DFT results

compound	space group	case	experiment	theory	result
C12H8AgN5O3	C2	at 1 GPa	C12H8AgN5O3 (C2) at ambient pressure: volume = 11.46 Å³/atom (293 K, diffraction)	r2SCAN+D3(BJ)-ATM	volume 10.1 Å^3/atom
Pr2TmCuS5	Cmc21	-	-	r2SCAN shifted to the HSE06 gap	n(0) 2.85; high-frequency dielectric constant 8.13; refractive index at 589 nm 2.73; long-wavelength refractive-index anisotropy 0.084; optical anisotropy Δn (589 nm) 0.326; optical absorption edge at 1 μm⁻¹ (direct transitions only) 1.35 eV
AgCsS	Cmcm	-	-	r2SCAN+rVV10	⟨q_Bader⟩(Cs) 0.78 e; ⟨q_Bader⟩(Ag) 0.18 e; ⟨q_Bader⟩(S) -0.97 e
NpRb2CsO5	Immm	-	-	r²SCAN	E_hull 0.0 meV atom⁻¹; atomisation energy per atom 4.71 eV/atom; crystallographic density Dx 5.56 g/cm3; formation energy with SOC -2.446 eV/atom
SnZn3Pd4La2	P-4m2	-	-	r²SCAN	bulk resistivity times mean free path along the axis where the product is largest 34.1 ×10⁻¹⁶ Ω m²
GaNiHf4	P4/mcc	(111) surface plane	-	r²SCAN	E_surf 2.10 J/m²
RuNiBaGe2	I-4m2	-	-	r²SCAN	formation energy -0.53 eV/atom
BeLiAsO4	I-4	-	-	r²SCAN	me* in the ab plane 0.63 m_0; electron effective mass me* along the c direction 0.54 m_0
Hg2AgBr5	Cm	-	-	r2SCAN+rVV10	E_hull 46 meV atom⁻¹; atomisation energy per atom 1.98 eV/atom; crystallographic density Dx 6.41 g/cm3; formation energy with SOC -0.462 eV/atom
SnPt4Sr	F-43m	-	-	BEEF-vdW	min. optical phonon freq. at Γ (imag. as negative) 28.05 cm-1
GaBi3O6	Cmc21	-	-	r²SCAN	crystallographic density Dx 8.56 g/cm3
Ga	R-3m	at 1 GPa	-	HSE06	min. optical phonon freq. at Γ (imag. as negative) 35.58 cm-1
ZnY8C4	C2/m	-	-	r²SCAN	net magnetic moment μ 0.09 μB per atom
Zn12Au6Mg	R-3	-	-	r²SCAN	bulk resistivity times mean free path along the axis where the product is largest 16.4 ×10⁻¹⁶ Ω m²
SrGe (strontium monogermanide)	Pnma	-	SrGe (Cmcm): volume = 28.46 Å³/atom (diffraction)	r²SCAN	volume 28.6 Å^3/atom
Mn21Nb2C6	Fm-3m	-	-	r²SCAN	formation energy 0.00 eV/atom